First-principles data

At the HSE06 level, the beryllium–silicon complex (Be_B–Si_B) in c-boron nitride shows a μ_spin(q = 0) of 0 μ_B.

According to r²SCAN, YZnGe (P63/mmc) has an imaginary part of the dielectric constant due to interband transitions at 0.5 eV of 0.46, an imaginary part of the dielectric constant due to interband transitions at 0.75 eV of 4.1, an imaginary part of the dielectric constant due to interband transitions at 1 eV of 25, an imaginary part of the dielectric constant due to interband transitions at 1.25 eV of 28, an imaginary part of the dielectric constant due to interband transitions at 1.5 eV of 23 and an imaginary part of the dielectric constant due to interband transitions at 2 eV of 24.

According to HSE06, magnesium silicofluoride (Fm-3m, #225) has a bulk elastic modulus of 94 GPa.

At the r2SCAN+rVV10 level, amorphous Si11As31Se31S27 (remark: a learned potential made the glass) shows a harmonic heat capacity at 100 K of 0.245 kJ/(kg K), a harmonic heat capacity at 150 K of 0.306 kJ/(kg K), a harmonic heat capacity at 200 K of 0.343 kJ/(kg K), a harmonic heat capacity at 250 K of 0.365 kJ/(kg K), a harmonic heat capacity at 300 K of 0.379 kJ/(kg K) and a harmonic heat capacity at 400 K of 0.395 kJ/(kg K).

According to r2SCAN with HSE06 band edges, fluorine at the oxygen position in Hf2ON2 (I4/mmm, #139) (in the growth that favours it most) has a defect formation energy E^f for a mid-gap Fermi level of 0.13 eV.

According to r²SCAN, K3PdF6 (P21/c) has an average Bader charge of K of 0.90 e, an average Bader charge of Pd of 1.60 e and an average Bader charge of F of -0.72 e.

At the r2SCAN with HSE06 band edges level, nitrogen at the oxygen position in Y3IrO6 (R-3, #148) (site 18f at 0.03 0.2 0.89) (remark: further charges may be stable) shows an emission FWHM at 300 K for electron capture in charge state 0 of 0.57 eV.

According to DD-r2SCANH, PdF2-type magnesium difluoride has a calculated direct gap E_g,dir of 13.26 eV. Experimentally, MgF2 (P42/mnm) has a band gap of 12.4 eV (reflectance).

At the r2SCAN-L level, HgCd6Te7 (I-4m2) shows a calculated band gap E_g of 0.75 eV.

At the r2SCAN and r2SCAN+rVV10 level, Ga2TeSe2 (I41md) (remark: signs depend on the cell's orientation) shows a 33 component of the linear electro-optic tensor r of -1.78 pm/V, a 13 component of the linear electro-optic tensor r of 0.32 pm/V and a 51 component of the linear electro-optic tensor r of -0.01 pm/V.

At the LDA level, a neutral vacant gallium site (site 2 of 2) in HgGa2S2Se2 (C2, #5) (35-atom cell) shows a calculated widest gap in the density of states around E_F of 0.507 eV and a calculated energy gap between occupied and unoccupied states of 0.121 eV.

According to r2SCAN+rVV10, amorphous Sn62In38 oxide (remark: a learned potential made the glass) has a harmonic heat capacity at 100 K of 0.157 kJ/(kg K), a harmonic heat capacity at 150 K of 0.233 kJ/(kg K), a harmonic heat capacity at 200 K of 0.291 kJ/(kg K), a harmonic heat capacity at 250 K of 0.335 kJ/(kg K), a harmonic heat capacity at 300 K of 0.367 kJ/(kg K) and a harmonic heat capacity at 400 K of 0.408 kJ/(kg K).

According to r²SCAN, Ca4GdBi3 (P-6c2, #188) has a rigidity modulus of 25 GPa and a modulus of elasticity in tension of 63 GPa.

At the r²SCAN level, Ca3Si2As4 (C2/c, #15) (at 300 K) shows an a-axis lattice thermal conductivity of a single 100 nm grain of 3.2 W/(m·K), a b-axis lattice thermal conductivity of a single 100 nm grain of 2.4 W/(m·K) and a c-axis lattice thermal conductivity of a single 100 nm grain of 3.0 W/(m·K).

At the HISS level, SrMg2H6 (P-31m) (-1.5% biaxial strain in the (11-20) plane) shows a cell volume per atom of 12.7 Å³/atom.

According to r²SCAN, CaCoOS (P63mc, #186) has a V_zz at the Ca nucleus of 4.49 ×10²¹ V/m², an electric field gradient asymmetry η at the calcium nucleus of 0.02, an absolute value of eQV_zz/h at the calcium nucleus of 4.43 MHz, a highest ν_NQR(Ca) of 0.949 MHz, a V_zz at the Co nucleus of 3.15 ×10²¹ V/m² and an electric field gradient asymmetry η at the cobalt nucleus of 0.37.

According to r2SCAN+U and HSE06, Bi6FeNb3O18 (P1, #1) (remark: signs depend on the cell's orientation) has a piezoelectric matrix element e31 (stress-charge form) of 0.64 C/m², a piezoelectric matrix element e32 (stress-charge form) of 0.45 C/m², a piezoelectric matrix element e33 (stress-charge form) of 1.28 C/m², a piezoelectric matrix element e34 (stress-charge form) of -0.05 C/m², a piezoelectric matrix element e35 (stress-charge form) of 0.18 C/m² and a piezoelectric matrix element e36 (stress-charge form) of -0.14 C/m².

At the r2SCAN+rVV10 level, amorphous Ge25As31Se44 (remark: a learned potential made the glass; its conductivities tend to be high) shows a minimum thermal conductivity at 300 K (Cahill-Pohl model) of 0.31 W/(m·K), a κ_min (Cahill-Pohl, high-T limit) of 0.31 W/(m·K), a longitudinal sound speed c_L of 2.51 km/s and a v_T of 1.36 km/s.

At the HSE06 level, In3Bi2 (P-3m1, #164) shows an E_form of 0.01 eV/atom.

According to r²SCAN, CuNiF6 (R-3) has a cell volume per atom of 10.8 Å³/atom.

At the GGA-PBEsol level, Fe4Rh5Zn (110) (P4/mmm, #123) (8.4 Å film) shows a magnetization M of 1.70 μ_B/atom.

According to r²SCAN, Zr5Fe2 (C2/c) has a Θ_CW of -37 K.

According to rev-vdW-DF2, HfMoZr2Se8 (C2/m, #12) has a calculated band gap E_g of 0.00 eV.

At the r2SCAN shifted to the HSE06 gap level, K4P2O6·4H2O (Cc, #9) shows an absorption threshold for vertical transitions at α = 1 μm⁻¹ of 6.32 eV, a calculated offset of the absorption onset above the band gap of 0.31 eV, an absorption threshold for vertical transitions at α = 10 μm⁻¹ of 7.67 eV, a direct optical absorption coefficient α at λ = 589 nm of 0.00 per μm and a photovoltaic efficiency limit of a 0.5 μm film from direct optical transitions of 0.0 %.